Computed values

| Formula | Symmetry | Case | Functional | Cell volume per atom [A^3/atom] | measured |
|---|---|---|---|---|---|
| PrRh3B | Pm-3m | - | r²SCAN | 15.3 | volume 14.92 Å³/atom (diffraction) |
| C6H8BaN6O8 | P-1 | - | r2SCAN+rVV10 | 9.5 | - |
| Sc2In3UTe6 | C2/m | - | r2SCAN+rVV10 | 31.8 | - |
| tetragonal Cs2TiI2Br4 | No. 139 | - | r2SCAN+rVV10 | 36.2 | - |
| tetragonal Sc8Si5C | No. 82 | - | HSE06 | 18.6 | - |
| monoclinic Mg4Al3 | No. 12 | - | r²SCAN | 19.5 | - |
| tetragonal TiTa | No. 123 | - | r²SCAN | 17.7 | - |
| orthorhombic C2H7N4NaO2 | No. 62 | - | r2SCAN+rVV10 | 8.7 | volume 9.27 Å³/atom (293 K, diffraction) |
| monoclinic NaCuPO4 | No. 14 | - | r2SCAN+U | 10.9 | volume 10.92 Å³/atom (297 K, diffraction) |
| LaMg2Sn2 | I4/mmm | - | r²SCAN | 26.8 | - |
| monoclinic YSn3Se6 | No. 11 | - | r2SCAN+rVV10 | 26.0 | - |
| trigonal LiVTe2 | No. 156 | - | r²SCAN | 22.1 | - |
| tetragonal Ca8Pd5Pt | No. 82 | - | r²SCAN | 24.4 | - |
| tetragonal Cs2SeI4 | No. 139 | - | PBEsol | 49.6 | - |
| orthorhombic Ta3WCo2 | No. 42 | (001) biaxial strain, ε = +0.75% | r²SCAN | 15.0 | - |
| GdPd | Cmcm | - | r²SCAN | 22.9 | volume 22.41 Å³/atom (diffraction) |
| hexagonal NiCuAl | No. 194 | - | r²SCAN | 11.8 | - |
| monoclinic Na2CdUSe4 | No. 10 | - | r2SCAN+rVV10 | 24.9 | - |
| rhombohedral MgZn2Sc2O6 | No. 160 | - | r²SCAN | 12.1 | - |
| SrUBr6 | C2/c | - | r2SCAN+rVV10 | 37.7 | - |
| cubic ordered Sn0.125Ge0.875 | No. 215 | - | BEEF-vdW | 26.0 | - |
| CoAuSnSe3 | Cmcm | - | r²SCAN | 21.7 | - |
| monoclinic TeS2 | No. 5 | (100) biaxial strain, ε = +2.4% | r2SCAN+D3(BJ) | 27.3 | - |
| monoclinic LiCuSi4P6 | No. 8 | - | HSE06 | 18.3 | - |